DFT results

Crystal  Symmetry  System  Functional  V/N [Å^3/atom]  experimental value
tetragonal WPtAg  P4/nmm, #129  -  DFT-PBEsol  15.7  -
MoFe3  Pmmn  -  SevenNet-0 (machine-learned potential)  12.0  -
hexagonal Ba₂Zn₂Sb₂O  P6₃/mmc, #194  -  DFT-r2SCAN  26.5  -
orthorhombic ordered Sn₀.₂₅Si₀.₇₅  Pmn2₁, #31  -  vdW-DF3-opt2  23.7  -
chalcopyrite AgGaS₂  -  -  DFT-r2SCAN  21.5  volume 21.30 Å³/atom (diffraction)
monoclinic NaTcO₃  P2₁/m, #11  -  DFT-r2SCAN  10.8  -
hexagonal ReMn  P6̄m2, #187  no spin  DFT-r2SCAN  12.8  -
rhombohedral HfHSBr  R3m, #160  -  r2SCAN+rVV10  17.7  -